Cs2LiLaSb2 (space group P-4m2); HSE06; calculated band gap: 1.99 eV
LuTi₃B₄O₁₂ (space group R32, #155); r²SCAN; ρ_calc: 4.50 g/cc; energy relative to competing phases: 49 meV atom⁻¹; cohesive energy per atom: 6.81 eV per atom
GaAlIn₂Se₂Te₂, isolated sheet; SCAN; harmonic mean of the directional hole effective masses: 0.254 m_e
RhZrGe (space group P6̄2m, #189); r²SCAN; magnetization M: 0.00 μB/atom
Pb₂BaSb₂ (space group R3m, #160); r²SCAN+rVV10; V/N: 37.0 A^3/atom
InNaSe₂ (space group R3̄m, #166), at 4 gigapascals; PBEsol; ΔV/V0: -7.715 %
NH₄FeF₄ (space group I4̄c2, #120); r²SCAN; heat of formation: -1.64 eV per atom
K2CuCl3F (space group Amm2); r²SCAN+rVV10; largest atom-resolved magnetic moment: 0.59 μ_B; magnetization: 0.00 T; energy of the lowest non-ferromagnetic order relative to the ferromagnetic state: -10 meV per magnetic atom
K2SeS4 (space group C2/m); r²SCAN; ion-clamped dielectric constant: 6.35
GaCuSiTe₄ (space group I4̄, #82); r²SCAN+rVV10; ρ_calc: 5.52 g/cc; energy relative to competing phases: 3 meV atom⁻¹; cohesive energy per atom: 3.36 eV per atom [experimental value: GaCuSiTe4 (tetragonal): density = 5.32 g/cm³ (experimental density)]
InAl2N3 (space group P3m1); PBE; effective mass of electrons: 0.19 m_e
ZnCuGdP₂ (space group P3m1, #156); r²SCAN; V/N: 17.9 A^3/atom
SnInCsTe₄ (space group I4̄, #82); r²SCAN+rVV10; heat of formation: -0.58 eV per atom
V₂LiO₅ (space group Cmc2₁, #36); r²SCAN+U; ρ_calc: 3.13 g/cc
Ta₂PdSe₆ (space group C2/m, #12); optB86b-vdW; heat of formation: -0.69 eV per atom
lead sulphide (space group Cmcm, #63); r²SCAN+rVV10; electron effective mass for density of states calculations: 0.95 m_e; m*e along the lightest axis: 0.09 m_e; heaviest principal electron mass: 3.20 m_e; energy of the next band above the CBM at the same k-point, relative to the CBM: 3.35 eV; density of states effective mass of holes mdh: 0.61 m_e; lowest hole effective mass in any crystal direction: 0.18 m_e [experimental value: PbS (Fm-3m): electron mass = 0.16 m_e (300 K, n-type, 1-17e17 cm-3, apparent Faraday mass assuming spherical energy surfaces, Faraday rotation), hole mass = 0.1 m_e (approximate)]
ordered Cd₀.₅Zn₀.₅Cl₂ (space group I4̄, #82); r²SCAN; heat of formation: -1.33 eV per atom
CmHfTa₃C₅ (space group R3m, #160); r²SCAN; bulk modulus K: 260 GPa
Co3GaSnS2 (space group R-3m), Al substituting for Ga, 1 in 4; PBEsol; ΔE_sub: -0.35 eV
Cs₄O₄C (space group Cmc2₁, #36); r²SCAN; ρ_calc: 4.30 g/cc; energy relative to competing phases: 44 meV atom⁻¹; cohesive energy per atom: 3.99 eV per atom
BaGdPt2 (space group Pmn21); r²SCAN; magnetization M: 1.83 μB/atom
MgZnO2 (space group Pmm2), Pmm2 order; r²SCAN; relative energy E_rel (reference: Pm ordering): 3.729 meV atom⁻¹
PtRuTiSi₂ (space group I4̄m2, #119); PBEsol; V/N: 14.9 A^3/atom
HfSr₄N₄ (space group Cmcm, #63), spin polarisation off; PBE; heat of formation: -0.76 eV per atom
A15 Nb₃Sb, at 6 gigapascals; LDA; V/N: 17.3 A^3/atom [experimental value: Nb3Sb (Pm-3n) at ambient pressure: volume = 18.24 Å³/atom (diffraction)]
molybdenum boron carbide (space group Cmcm, #63); r²SCAN; spin polarization P of the electric current (P < 0 for minority spin): 0.0 %; smallest principal value of the plasma frequency tensor: 3.14 eV; maximum directional plasma frequency ωp,max: 5.56 eV; ρλ figure of merit: 11.3 10⁻¹⁶ Ω m²; minimum ρλ over the transport axes: 8.8 10⁻¹⁶ Ω m²; ρ × λ (worst-case axis): 23.7 10⁻¹⁶ Ω m²
BeIrY (space group Pnma, #62); r²SCAN; elastic shear modulus: 35 GPa; Young modulus: 94 GPa
MoWGeSi₃ (space group P4mm, #99); revPBE; density of states within about 0.2 eV of the Fermi energy: 0.098 states/eV per atom
θ-tantalum mononitride (space group P6̄m2, #187); r²SCAN; heat of formation: -1.34 eV per atom [experimental value: TaN (phase not stated): formation enthalpy = -252.3 kJ/mol, or -1.307 eV/atom (298 K)]
GaCo₄S₈ (space group F4̄3m, #216); r²SCAN; V/N: 16.6 A^3/atom
Pd₃Li₂Na (space group R3m, #160); PBEsol; phonon contribution to the resistivity at T = 300 K along the best-conducting axis: 4.92 μΩ-cm; ratio of the resistivity along the least conductive direction to that along the most conductive: 5.74; electron-phonon resistivity at 77 K in the Ziman approximation: 1.29 μΩ-cm; temperature coefficient of the phonon-limited resistivity at 300 K: 0.35 % per K; electron mean free time in the Drude model at 300 K: 29.0 fs; plasma frequency (PBEsol): 4.99 eV
wurtzite boron monophosphide (space group P6₃mc, #186); revPBE+D3(BJ); harmonic mean of the directional hole effective masses: 0.358 m_e